First-principles data

Q: What does r2SCAN, harmonic give for CsBaSr2Mg7Al9N16 (P1)?
A: The high-to-low edge ratio of the lowest-lying vibrational band gap at the r2SCAN level (1 if no gap opens) is 1, the vibrational zero-point energy at the r²SCAN level is 76.9 meV per atom and the r2SCAN phonon entropy Sph(298 K) is 580 J/(mol K).

Task: estimate the r2SCAN meta-GGA result for matlockite-type SrBrF (P4/nmm).
Answer: vibrational entropy at 50 K 13.2 J/(mol K), vibrational entropy at 100 K 39.6 J/(mol K), vibrational entropy at 200 K 80.4 J/(mol K), vibrational entropy at 298 K 107.7 J/(mol K), vibrational entropy at 600 K 158.4 J/(mol K) and vibrational entropy at 1000 K 196.2 J/(mol K)

Q: What does r2SCAN meta-GGA give for HfCo6P4 (P-6m2)?
A: The energy above hull (E_hull) is 41 meV per atom, the atomization energy per atom is 5.04 eV/atom, the N(EF) is 0.29 per eV per atom, the bare electronic specific heat coefficient γ is 7.6 mJ/(mol K²), the crystallographic density Dx is 8.73 g/cm3 and the ΔHf (incl. SOC) is -0.650 eV/atom.

Q: What does r2SCAN meta-GGA give for KOsF6 (R-3)?
A: The vibrational entropy at 50 K is 36.0 J/(mol K), the vibrational entropy at 100 K is 87.2 J/(mol K), the vibrational entropy at 200 K is 171.2 J/(mol K), the vibrational entropy at 298 K is 232.8 J/(mol K), the vibrational entropy at 600 K is 357.6 J/(mol K) and the vibrational entropy at 1000 K is 456.0 J/(mol K).

Q: What does DFT (PBEsol) give for ScBiO4 (Cmmm)?
A: The lowest Γ-point phonon frequency excluding acoustic modes (imaginary reported as negative) is 94.19 cm^-1, the average linear thermal expansion coefficient at 300 K is 4.062 ×10⁻⁶ K⁻¹, the overall Grueneisen parameter (T = 300 K) is 0.746, the heat capacity at 300 K under constant pressure is 118.68 J/(mol K) and the S at 298.15 K is 123.12 J/(mol K).

Task: estimate the r2SCAN+rVV10 result for SrIn2Bi (P4/mmm).
Answer: energy above hull (E_hull) 63 meV per atom, atomization energy per atom 2.94 eV/atom, N(EF) 0.42 per eV per atom, bare electronic specific heat coefficient γ 3.92 mJ/(mol K²), crystallographic density Dx 7.42 g/cm3 and ΔHf (incl. SOC) -0.490 eV/atom

Q: What does PBEsol+DMFT give for TiNi6Ga (P4/mmm) (in the CoNi6Ga lattice)?
A: The electronic specific-heat coefficient γ is 18.936 mJ/(mol K²).

Task: estimate the r2SCAN meta-GGA result for MgSn(PO4)2 (C2/m).
Answer: vibrational entropy at 50 K 7 J/(mol K), vibrational entropy at 100 K 36 J/(mol K), vibrational entropy at 200 K 108 J/(mol K), vibrational entropy at 298 K 175 J/(mol K), vibrational entropy at 600 K 335 J/(mol K) and vibrational entropy at 1000 K 474 J/(mol K)

Q: What does PBEsol+DMFT give for 2H-NbS2 (+2% strain applied along the [11-20] axis)?
A: The electronic specific-heat coefficient γ is 8.016 mJ/(mol K²).
In the lab, unstrained NbS2 (2H, P63/mmc) shows a Sommerfeld coefficient of 18 mJ/(mol K²) (approximate value).

Task: estimate the r2SCAN meta-GGA result for Ba4BiSn3O12 (Im-3m).
Answer: energy above hull (E_hull) 27 meV per atom, atomization energy per atom 5.03 eV/atom, N(EF) 0.14 per eV per atom, bare electronic specific heat coefficient γ 6.8 mJ/(mol K²), crystallographic density Dx 7.33 g/cm3 and ΔHf (incl. SOC) -2.290 eV/atom

Task: estimate the PBEsol+DMFT result for the (100) RhCo2Ni surface (I4/mmm) (d_slab = 7.1 Å).
Answer: electronic specific-heat coefficient γ 85.68 mJ/(mol K²)

Task: estimate the r2SCAN meta-GGA result for Ti4InC2Se (P-6m2).
Answer: energy above hull (E_hull) 9 meV per atom, atomization energy per atom 5.86 eV/atom, N(EF) 0.26 per eV per atom, bare electronic specific heat coefficient γ 4.88 mJ/(mol K²) and crystallographic density Dx 5.96 g/cm3

Q: What does PBEsol+DMFT give for CoSn4 (Ccce) (on the lattice of AuSn4)?
A: The electronic specific-heat coefficient γ is 8.300 mJ/(mol K²).

Q: What does r2SCAN+U give for Sr3LaTi4O12 (Amm2)?
A: The energy above hull (E_hull) is 0.0 meV per atom, the N(EF) is 0.15 per eV per atom, the bare electronic specific heat coefficient γ is 7.0 mJ/(mol K²) and the crystallographic density Dx is 5.42 g/cm3.

Task: estimate the r2SCAN meta-GGA result for Mn4Co3Pt (Pmmm).
Answer: energy above hull (E_hull) 85 meV per atom, atomization energy per atom 4.34 eV/atom, N(EF) 0.73 per eV per atom, bare electronic specific heat coefficient γ 13.76 mJ/(mol K²), crystallographic density Dx 9.86 g/cm3 and ΔHf (incl. SOC) -0.246 eV/atom

Q: What does r2SCAN meta-GGA give for AgZn2AlO4 (I-42m)?
A: The vibrational entropy at 50 K is 21.6 J/(mol K), the vibrational entropy at 100 K is 58.4 J/(mol K), the vibrational entropy at 200 K is 127.2 J/(mol K), the vibrational entropy at 298 K is 183.2 J/(mol K), the vibrational entropy at 600 K is 303.2 J/(mol K) and the vibrational entropy at 1000 K is 400.8 J/(mol K).

Q: What does PBEsol+DMFT give for TaMoVCrC2 (P4mm)?
A: The electronic specific-heat coefficient γ is 9.102 mJ/(mol K²).

Q: What does r2SCAN meta-GGA give for Zr2GeN (P63/mmc)?
A: The energy above hull (E_hull) is 138 meV per atom, the atomization energy per atom is 6.29 eV/atom, the N(EF) is 0.39 per eV per atom, the bare electronic specific heat coefficient γ is 3.68 mJ/(mol K²) and the crystallographic density Dx is 7.04 g/cm3.

Task: estimate the r2SCAN+U result for CaBiCr2O8 (F222).
Answer: energy above hull (E_hull) 49 meV per atom, N(EF) 0.14 per eV per atom, bare electronic specific heat coefficient γ 4.1 mJ/(mol K²), crystallographic density Dx 4.81 g/cm3 and ΔHf (incl. SOC) -1.983 eV/atom

Q: What does r2SCAN meta-GGA give for Rb2Zn3BeF12 (R-3m)?
A: The energy above hull (E_hull) is 59 meV per atom, the atomization energy per atom is 3.67 eV/atom, the N(EF) is 0.26 per eV per atom, the bare electronic specific heat coefficient γ is 11.2 mJ/(mol K²) and the crystallographic density Dx is 4.09 g/cm3.

Task: estimate the r2SCAN meta-GGA result for SrPd2As2 (I4/mmm).
Answer: energy above hull (E_hull) 1 meV per atom, atomization energy per atom 3.99 eV/atom, N(EF) 0.37 per eV per atom, bare electronic specific heat coefficient γ 4.35 mJ/(mol K²) and crystallographic density Dx 7.52 g/cm3
Experimentally, it has a Sommerfeld coefficient of 6.45 mJ/(mol K²) (at low temperatures, from the normal-state heat capacity, on a single crystal).

Q: What does PBEsol+DMFT give for TaMoN2 (P-6m2)?
A: The electronic specific-heat coefficient γ is 3.824 mJ/(mol K²).

Q: What does r2SCAN meta-GGA give for NdMnSbO (P4/nmm)?
A: The constant-volume heat capacity at 50 K is 29.6 J/(mol K), the constant-volume heat capacity at 100 K is 58.0 J/(mol K), the constant-volume heat capacity at 200 K is 82.4 J/(mol K), the constant-volume heat capacity at 298 K is 90.8 J/(mol K), the constant-volume heat capacity at 600 K is 97.2 J/(mol K) and the constant-volume heat capacity at 1000 K is 98.8 J/(mol K).

Task: estimate the r2SCAN meta-GGA result for Cu2AgAu8 (Cmmm).
Answer: energy above hull (E_hull) 65 meV per atom, atomization energy per atom 3.44 eV/atom, N(EF) 0.24 per eV per atom, bare electronic specific heat coefficient γ 6.2 mJ/(mol K²), crystallographic density Dx 15.99 g/cm3 and ΔHf (incl. SOC) 0.020 eV/atom